Calculated properties

With r2SCAN meta-GGA, we obtain for Mn₂CrSe₃S [#8] (absolute temperature 300 K) a median free path (heat carriers) of 11 nm, a median speed (heat carriers) of 2.1 km/s and a median lifetime (heat carriers) of 4.9 ps. With r2SCAN meta-GGA, we obtain for the neutral Ge vacancy (V(Ge)) (site 2 of 2) in Si₂CGe [#26] (supercell size: 32 atoms) a density of states within about 0.4 eV of the Fermi level of 0.106 states/eV per atom. Calculations on LaNi2Sb2 [C2/m] with r2SCAN meta-GGA yield an absorption of a small sphere in water (400 to 700 nm) of 18 μm²/μm³ and an absorption of a small sphere in water (700 to 1350 nm) of 6.1 μm²/μm³. With r2SCAN with spin–orbit coupling, we obtain for electrons as charge carriers in Ba₂CaB₆O₁₂ [#167] a highest power factor over relaxation time (300 K) of 3.2 ×10¹⁰ W/(m K² s), a highest power factor over relaxation time (600 K) of 8.7 ×10¹⁰ W/(m K² s) and a highest power factor over relaxation time (900 K) of 14 ×10¹⁰ W/(m K² s). Calculations on Sr₃Au₃Sn [#12] with r2SCAN meta-GGA yield a mean Bader basin volume (Sr) of 21.1 Å³, a mean Bader basin volume (Au) of 36.1 Å³ and a mean Bader basin volume (Sn) of 29.0 Å³. Calculations on BaRhV₂O₈ [#147] with r2SCAN meta-GGA yield a mean spins with what they induce (Rh) of 1 μB. With r2SCAN with spin–orbit coupling, we obtain for electrons as charge carriers in Ca₄Ni₃C₅ [#12] (remark: The undoped crystal's own electrons and holes change the coefficient by 10 μV/K or more up to 10²¹ per cm³ at 300 K, up to 10²¹ at 600 K and up to 10²¹ at 900 K, and the second set's often at heavier doping and lower temperature too. Those values hang on the overlap, and on giving electrons and holes the same relaxation time. r2SCAN can close a real gap. HSE06 gives these bands no gap) a Seebeck coefficient at 300 K (doping 1e+18 per cm³) of -4 μV/K, a Seebeck coefficient at 300 K (doping 1e+19 per cm³) of -4 μV/K, a Seebeck coefficient at 300 K (doping 1e+20 per cm³) of -4 μV/K and a Seebeck coefficient at 300 K (doping 1e+21 per cm³) of -6 μV/K. With r2SCAN+U, we obtain for Cs4Co3F10 [P-1] a mean on site force constant (Cs) of 39 N/m, a mean on site force constant (Co) of 208 N/m and a mean on site force constant (F) of 79 N/m. Calculations on CaPtAl [#189] with DFT (PBEsol) yield a lowest optical phonon at the zone centre (negative if imaginary) of 76.73 cm⁻¹, a resistivity from phonons at 300 K (in the basal plane) of 21.51 μΩ cm, a resistivity from phonons at 300 K (along c) of 29.53 μΩ cm, an electron-phonon coupling constant λ of 0.300 and an electrons' mean free path at 300 K of 9.007 nm. Calculations on melt-quenched amorphous Zr₀.₃₇La₀.₃₆Hf₀.₂₇O₁.₅₆N₀.₁₇ with r2SCAN+rVV10 (remark: a learned potential made the glass) yield a mean Born charge (Hf) of 4.72 e, a mean Born charge (La) of 4.26 e, a mean Born charge (N) of -3.23 e, a mean Born charge (O) of -2.61 e and a mean Born charge (Zr) of 4.89 e. With HSE06 hybrid DFT, we obtain for PdInSb [P42/mmc] a calculated band gap with spin-orbit coupling of 0.00 eV. With r2SCAN+rVV10, we obtain for Mn₂Fe₃AlS₈ [#166] a density of states within about 0.4 eV of the Fermi level of 0.270 states/eV per atom, a spin polarisation near the Fermi level of -56.70 % and a largest spin moment on one atom of 3.902 μB. With BEEF-vdW, we obtain for Cu2InO4 [I41/a] a net moment of 0.09 μB per atom. Calculations on Sb incorporated on the Ta sublattice (Sb(Ta)) in anosovite-type Ta₃N₅ (8f site at (0, 0.13, 0.56), in equilibrium with the host's decomposition products) with r2SCAN with HSE06 band edges yield a formation energy with Fermi level in mid gap of 3.56 eV. With HSE06 hybrid DFT, we obtain for the Mg-F pair (Mg(Si)–Fᵢ) in 4H-SiC a transition level above valence band (+1/0) of 0.46 eV, a transition level below conduction band (+1/0) of 2.68 eV, a transition level above valence band (0/-1) of 1.09 eV, a transition level below conduction band (0/-1) of 2.05 eV, a transition level above valence band (-1/-3) of 2.31 eV and a transition level below conduction band (-1/-3) of 0.83 eV. With r2SCAN+rVV10, we obtain for Cs₂NiP₂S₆ [#14] a quadrupole coupling size (Ni) of 12.6 MHz, a highest NQR line (Ni) of 6.45 MHz, a field gradient Vzz (P) of -1.53 ×10²¹ V/m² and a field gradient's asymmetry (P) of 0.51. Calculations on the (0 1 0) face of Ag₃SnP₇ [#11] (terminated by half a plane of AgSnP over Ag, from the bulk band edges) with HSE06 hybrid DFT yield a surface ionization energy of 4.86 eV. Calculations on Nb₃Sb₂S₆ [#193] with r2SCAN meta-GGA yield a bulk modulus of 72 GPa. Calculations on SrPbSiS4 [P21/m] with r2SCAN with spin–orbit coupling yield a valence spin splitting of 0.00 meV, a valence spin splitting coefficient α of 0.00 eV Å, a conduction spin splitting of 0.00 meV and a conduction spin splitting coefficient α of 0.00 eV Å. Calculations on Sc₂S₃ [#12] with r2SCAN meta-GGA yield a mean on site force constant (Sc) of 137 N/m and a mean on site force constant (S) of 120 N/m. With DFT (PBEsol), we obtain for Ru₂Ir₂Co₅Pt [#12] a mean distance from Ir to its 12 nearest neighbours of 2.594 Å. Calculations on YAgGe [F-43m] with r2SCAN meta-GGA yield a shear modulus of 32.3 GPa, a Young's modulus of 85.7 GPa, a Poisson ratio of 0.33, a density of 6.57 g/cm³, a hydrostatic bulk modulus of 83.3 GPa and a universal anisotropy index of 0.38. With r2SCAN meta-GGA, we obtain for Sc2Ni2Ga3 [C2/m] an elastic constant (C44) of 99.6 GPa, an elastic constant (C55) of 67.6 GPa, an elastic constant (C66) of 50.3 GPa, an elastic constant (C15) of 3.5 GPa, an elastic constant (C25) of -11.2 GPa and an elastic constant (C35) of 29.9 GPa. With PET-OMAD-S (machine-learned potential), we obtain for D0a TiCu₃ a lowest optical phonon at the zone centre (negative if imaginary) of 113.1 cm⁻¹. With r2SCAN shifted to the HSE06 gap with spin–orbit coupling, we obtain for Tl₂Mg₃Br₈ [#12] a refractive index at long wavelengths of 1.91, an electronic permittivity of 3.66, a refractive index at 589 nm of 1.97, a birefringence at long wavelengths of 0.083, a birefringence at 589 nm of 0.098 and a Abbe number of 22. Calculations on the (0001) surface of NaGdSe2 [R-3m] (ending in half a plane of Na over Se) with r2SCAN+rVV10 yield a tensile surface stress averaged over directions of -0.4 N/m. With HSE06 hybrid DFT, we obtain for MgCd3SeTe3 [Amm2] a volume of 33.3 Å³ per atom. With DFT (PBEsol), we obtain for Co₂Ni₃ [#139] a transverse speed of sound in a polycrystal of 3.615 km/s and an elastic Debye temperature of 549.4 K. With r2SCAN+rVV10, we obtain for BaGaAs [#12] a wavelength (dip in reflectance) of 660 nm and a reflectance (dip in reflectance) of 34 %. Calculations on Na2CdSiSe4 [I-42m] with MS0 yield a calculated smallest direct gap of 2.254 eV. With r2SCAN+rVV10 shifted to the HSE06 gap, we obtain for SbP₅O₁₅ [#11] an onset of direct absorption at 1 per μm of 3.81 eV, a calculated onset above band gap of 1.10 eV, an onset of direct absorption at 10 per μm of 7.07 eV, a direct absorption at 589 nm of 0.00 per μm and an efficiency of an ideal solar cell 0.5 μm thick by direct absorption of 0.9 %. Calculations on sillenite Bi₁₂SiO₂₀ with r2SCAN shifted to the HSE06 gap with spin–orbit coupling yield a refractive index at long wavelengths of 2.30, an electronic permittivity of 5.29, a refractive index at 589 nm of 2.40, a Abbe number of 17, an onset of direct absorption at 1 per μm of 3.58 eV and a calculated onset above band gap of 0.17 eV. As measured, it has a refractive index of 2.54 (single crystal, at 633 nm) and an electronic permittivity of 5.7 (long-wavelength limit of the refractive index squared).